Computed values

Calculations on niobium(IV) carbide in P63/mmc, hexagonal with PET-MAD-S 1.6 (machine-learned potential) yield an incompressibility of 304 GPa. Experimentally, NbC (Fm-3m) has a bulk modulus of 300 GPa (room-temperature experiment of Brown et al. 1966).
Calculations on tetragonal perovskite lead titanium oxide with DFT-PBEsol yield an incompressibility of 73 GPa. When it is measured, the bulk modulus is 88 GPa (tetragonal perovskite, single crystal, Brillouin light scattering).
Calculations on EuPt2H6 in P4/mmm, tetragonal with DFT-r2SCAN yield an incompressibility of 105 GPa.
Calculations on Ru2GaAl in P4/mmm with DFT-PBEsol yield an incompressibility of 226 GPa.
With MACE-MPA-0 (machine-learned potential), we obtain for CaMgPt6O8 in Pm-3 an incompressibility of 179 GPa.
Calculations on hexagonal magnesium diboride with PET-OMAD-S (machine-learned potential) yield an incompressibility of 153 GPa. Experimentally, it has a bulk modulus of 151 GPa (X-ray powder diffraction in diamond anvil cell).
Calculations on CdCrO3(SO4) in P21 with DFT-r2SCAN yield an incompressibility of 20 GPa.
With DFT-PBEsol, we obtain for Pb2SnS2Se in I4/mmm, tetragonal an incompressibility of 58 GPa.
With PET-MAD-S 1.6 (machine-learned potential), we obtain for Ti2VCN2 in I4/mmm, tetragonal an incompressibility of 254 GPa.
Calculations on hcp elemental ruthenium (at a pressure of 3 GPa) with DFT-PBEsol yield an incompressibility of 364 GPa. When Ru (hcp, P63/mmc) at ambient pressure is measured, the bulk modulus is 320.8 GPa.
Calculations on BaInGa in P63mc, hexagonal with DFT-r2SCAN yield an incompressibility of 34 GPa.
With DFT-PBEsol, we obtain for TiSiC2 in P-4m2, tetragonal (-1% isotropic strain within the (110) plane) an incompressibility of 199 GPa.
Calculations on LiAg3Cl4 in Pm-3m with DFT-PBEsol yield an incompressibility of 52 GPa.
Calculations on rock salt barium monoselenide (at a pressure of 2 GPa) with DFT-PBEsol yield an incompressibility of 49 GPa. When BaSe (Fm-3m) is measured, the bulk modulus is 43 GPa (high-pressure x-ray diffraction).
With DFT-r2SCAN, we obtain for WB3P5 in P3m1, trigonal an incompressibility of 165 GPa.
With GFN1-xTB (tight binding), we obtain for PbSi3Ge4 in P-4m2, tetragonal an incompressibility of 67 GPa.
With r²SCAN+rVV10, we obtain for BaUMoO7 in Cmcm, orthorhombic an incompressibility of 73 GPa.
With DFT-PBEsol, we obtain for BeHgS2 in P-4m2, tetragonal an incompressibility of 76 GPa.
Calculations on HfWAlC in P-6m2, hexagonal with PET-OMAD-S (machine-learned potential) yield an incompressibility of 170 GPa.
With DFT-PBE, we obtain for Ga3Al2As3Sb2 in I-4m2, tetragonal an incompressibility of 55 GPa.
Calculations on KAlSi in F-43m with DFT-PBEsol yield an incompressibility of 38 GPa.
Calculations on Tc2Si in I4/mmm, tetragonal with DFT-r2SCAN yield an incompressibility of 298 GPa.
With DFT-PBEsol, we obtain for Heusler ScNi2In an incompressibility of 135 GPa.
With DFT-r2SCAN, we obtain for ScFe2P2 in I4/mmm, tetragonal an incompressibility of 192 GPa.
Calculations on perovskite rubidium trifluoromanganate with r²SCAN+U yield an incompressibility of 69 GPa. Experiment gives it a bulk modulus of 67 GPa (from the measured elastic constants of Rousseau et al. 1974).
Calculations on AlSnO2N in Cc with DFT-PBE yield an incompressibility of 176 GPa.
With PET-OMat-S (machine-learned potential), we obtain for PtRuAgAl in F-43m, cubic an incompressibility of 176 GPa.
With DFT-r2SCAN, we obtain for LaLuSc2O6 in Pmc21, orthorhombic an incompressibility of 172 GPa.
Calculations on face-centered cubic technetium with DFT-PBEsol yield an incompressibility of 330 GPa. In the lab, Tc (hcp, P63/mmc) shows a bulk modulus of 278 GPa (polycrystal, 298 K).
With r²SCAN+rVV10, we obtain for ScSbTe in P4/nmm, tetragonal an incompressibility of 71 GPa.
With DFT-PBE, we obtain for TiNbRu2 in R-3m, rhombohedral an incompressibility of 224 GPa.
Calculations on rock-salt MgS in Fm-3m (+2% uniaxial strain along [001]) with DFT-PBEsol yield an incompressibility of 74 GPa. When unstrained MgS (Fm-3m) is measured, the bulk modulus is 78.9 GPa.